Li3AlF6 (space group R3) | DFT (PBEsol) | density: 2.88 g/cm³
NaInO2 (space group R-3m), -1.5% uniaxial deformation along [0001] | PBE+D4 (remark: doubtful) | hole mass (harmonic mean over directions): 1.552 m_e
Hf2GeO6 (space group P-3m1) | DFT (PBEsol) | mean electronic relative permittivity: 5.860 | long-wavelength refractive index (mean over directions): 2.421 | birefringence (extraordinary less ordinary index): -0.054
NaCl-type ScAs | DFT (PBE) | volume: 21 Å³ per atom; vs measured: volume 20.39 Å³/atom (diffraction)
MgZnO2 (space group R-3m) | DFT-LDA | calculated band gap: 2.9 eV; vs measured: Mg0.5Zn0.5O (alloy): band gap 4.5 eV (film)
NbBr3 (space group Pmmn) | hybrid DFT (HSE06) | calculated band gap: 0.9 eV
CsI2O5F (space group Cm) | r2SCAN+rVV10 | lowest optical vibration at Γ: 52 cm⁻¹ | highest vibration at Γ, with the longitudinal shift: 871 cm⁻¹ | mean frequency of the polar vibrations: 151 cm⁻¹
Sn3GeO8 (space group Immm), neutral O vacancy (site 1 of 3), 24-atom cell, from the pure elements | DFT-LDA (remark: doubtful: it includes the strain energy of another functional's geometry) | formation energy: 4.6 eV
RuIrAgCu (space group P3m1) | DFT (PBEsol) | bulk modulus: 220 GPa
InGaAlP3 (space group P3m1) | PBE+D3(BJ) | calculated widest gap near the Fermi level: 0.843 eV | calculated gap between filled and empty levels: 0.843 eV
NbSSe (space group P-3m1), sheet, 1-layer slab | PBE+D3(BJ) | cleavage energy: 0.5 J/m²
zinc blende AlP (space group F-43m), (001) plane strained biaxially by -1.5% | hybrid DFT (HSE06) | calculated smallest direct gap: 4.293 eV; vs measured: unstrained AlP (zincblende, F-43m): smallest direct gap 3.62 eV (298 K)
L11 AgSbTe2 | PET-OMAD-S (machine-learned potential) | elastic constant C44: 30.61 GPa | Poisson's ratio (Hill average): 0.323 | longitudinal speed of sound in a polycrystal: 3.325 km/s | transverse speed of sound in a polycrystal: 1.701 km/s | elastic Debye temperature: 189.2 K; vs measured: AgSbTe2 (alloy, Fm-3m): longitudinal speed of sound 2.758 km/s (97% dense, ultrasonic pulse-echo), transverse speed of sound 1.629 km/s (97% dense, ultrasonic pulse-echo)
LaZn (space group Pm-3m), -1.5% (110) biaxial strain, out-of-plane dimension fixed | PET-OMat-S (machine-learned potential) (remark: without LO-TO splitting) | highest zone-center phonon: 124 cm⁻¹
BaIr (space group Pm-3m) | DFT (PBE) | density: 10.20 g/cm³ | cohesive energy: 4.18 eV/atom | states at Fermi level: 1.01 per eV per atom
YAgTe2 (space group P-421m) | r2SCAN+rVV10 | density: 6.39 g/cm³ | energy above competing phases: 2 meV/atom | cohesive energy: 4.20 eV/atom; vs measured: density 6.45 g/cm³ (tetragonal, AgGdTe2 type, X-ray)
Nb2Rh4ZnGa (space group P4/mmm) | DFT (r2SCAN) | volume: 15 Å³ per atom
Pb2TeS (space group P4/mmm) | PET-OMAD-S (machine-learned potential) (remark: doubtful: the cell and its end members may not have kept one structure) | energy of mixing from PbTe and PbS in the Fm-3m structure: 78.81 meV/atom
VCl3 (space group R-3) | DFT (PBE) | volume: 28 Å³ per atom
TaHfWC3 (space group I4mm) | PET-OMAD-S (machine-learned potential) | formation energy: -0.5 eV per atom
rock salt CaS (space group Fm-3m), (001) plane strained biaxially by -1.5% | DFT (PBEsol) | bulk modulus: 68 GPa; vs measured: CaS (oldhamite, Fm-3m): bulk modulus 56.7 GPa (isothermal, high-pressure XRD)
LiLaSb2 (space group P4/nmm) | phonons alone in PBEsol, at 300 K | mean free path of electrons at 300 K: 8.4 nm
BN (space group P-6m2) | DFT-LDA | calculated widest gap near the Fermi level: 4.162 eV | calculated gap between filled and empty levels: 4.162 eV; vs measured: optical gap 6.04 eV (deep-UV cryogenic micro-photoluminescence of the exciton)
Bi2GeTeSe3 (space group R3m) | r2SCAN, of the electrons alone, at long wavelengths | birefringence: 1.102 | refractive index: 4.659
Lu2O2(SO3) (space group P-1) | DFT (r2SCAN) | density: 7.89 g/cm³ | energy above competing phases: 35 meV/atom | cohesive energy: 6.17 eV/atom
KNa2Ag2Cl5 (space group I4/mmm) | DFT (PBEsol) | electronic permittivity: 3.58 | lowest optical vibration at Γ: 23 cm⁻¹ | highest vibration at Γ, with the longitudinal shift: 268 cm⁻¹ | frequency of Ag in step with its own copies: 48 cm⁻¹
TiClF3 (space group I4/m) | r2SCAN+rVV10 | calculated least direct gap: 3.04 eV
KCo2F7 (space group I4/mmm) | r2SCAN+U | largest atomic moment: 2.94 μB | magnetisation: 0.00 T | lead of parallel spins over the best other order: -113 meV per magnetic atom
MnUSnO6 (space group P312) | r2SCAN+U | density: 7.48 g/cm³
CsPd5BiS2 (space group Amm2) | r2SCAN+rVV10 | volume: 21 Å³ per atom
SiTiN2 (space group R-3m), (11-20)-oriented surface, film thickness 5.6 Å | DFT-LDA | density of states within about 0.2 eV of the Fermi level: 0.641 states/eV per atom
K4BaS3 (space group P63/mmc) | r2SCAN+rVV10 | density: 2.50 g/cm³ | energy above competing phases: 88 meV/atom | cohesive energy: 3.37 eV/atom